Simulation summary

- lithium cobalt aluminum oxide (Li2CoAlO4) [P-3m1]: r2SCAN ρ 4.16 g/cm3, energy relative to competing phases 48 meV per atom, cohesive energy E_c 5.17 eV/atom
- +2%-strained Cu(100) surface at 560 K under an incident Cu flux of 10 ML/s: PBE barriers and bonds in kinetic Monte Carlo base-10 logarithm of the areal density of islands in cm⁻² 12.17, uncovered seed fraction at 1 ML 2.59 %
- SiH2 [Pnma]: r2SCAN+rVV10 enthalpy of formation 0.03 eV/atom
- Nb3Te4 [P63/m]: r2SCAN+rVV10 free-carrier plasma frequency along the direction where it is highest 2.70 eV, maximum-to-minimum plasma frequency ratio 5.37
- Ru4TiAl3 intermetallic [Im-3m]: PBEsol polycrystalline longitudinal sound velocity 6.680 km s⁻¹, isotropic aggregate V_S 3.616 km s⁻¹, θ_D from the mean sound velocity 505.8 K
- LiVO2F2 [P21/c]: r2SCAN magnetization M 0.00 Bohr magnetons per atom
- tungsten(VI) oxide [Pm-3m]: r2SCAN, of the electrons alone, at long wavelengths refractive index n 2.800, double refraction 0.000; vs experiment: WO3 (P21/c): refractive index = 2.5 (single crystal, 298 K, mean of principal indices, modified Chaulnes method), size of the birefringence = 0.42 (single crystal, 298 K, maximum birefringence, modified Chaulnes method)
- lithium aluminum selenide [I-42d]: PBE mean atomic volume 23.7 Å³ per atom
- vanadium trialuminide [I4/mmm], on the lattice of NbAl3: WC D(E) averaged from about 0.2 eV below to about 0.2 eV above E_F 0.235 states/eV per atom, mean Fermi speed 2.064 10⁵ m/s
- calcium nickel boride (CaNi2B6) [Immm], no spin: PBE incompressibility 195 GPa
- Rb2PtI2Cl4 [I4/mmm]: HSE06 calculated energy gap 1.51 eV
- HfSiP2N6 [C2/c]: r2SCAN magnetization M 0.00 Bohr magnetons per atom
- tantalum titanium carbide (TaTiC) [R3m]: r2SCAN enthalpy of formation -0.68 eV/atom
- yttrium cobalt germanide (YCoGe2) [Cmcm]: r2SCAN, from the Fermi surface average unscreened plasma frequency 4.62 eV
- C40 chromium disilicide: SevenNet-l3i5 (machine-learned potential) mean atomic volume 11.9 Å³ per atom; vs experiment: volume = 12.02 Å³/atom (diffraction)
- Pb2CdS3 [P-3m1]: PBEsol enthalpy of formation -0.53 eV/atom